Formula & Symmetry & Case & Functional & Remark & top zone-centre optical mode [1/cm] & experiment \\
\hline
Mg5SeTe4 & I-4m2 & on the lattice of Mg5STe4 & DFT (r2SCAN) & without LO-TO splitting & 301 & - \\
MnAl2Se2S2 & C2 & - & DFT (r2SCAN) & without LO-TO splitting & 431 & - \\
α-WP$_2$ & - & - & DFT-PBEsol & without LO-TO splitting & 487 & highest zone-centre phonon 508 cm⁻¹ (single crystal, Raman scattering) \\
LiCdPTe$_4$ & I$\bar{4}$, #82 & -1.6% strain applied along the [110] axis & PET-OMat-S (machine-learned potential) & without LO-TO splitting & 340 & - \\
AuGeP & R3m & - & DFT (r2SCAN) & without LO-TO splitting & 456 & - \\
K$_5$AgO$_2$Po & P4/mmm, #123 & - & DFT (LDA) & without LO-TO splitting & 558 & - \\
Ag$_3$Ga & Pm$\bar{3}$m, #221 & - & PET-OMAD-S (machine-learned potential) & without LO-TO splitting & 172 & - \\
cubic double perovskite Ba$_2$MgWO$_6$ & - & - & DFT-PBEsol & without LO-TO splitting & 808 & highest zone-centre phonon 812 cm⁻¹ (powder, Raman) \\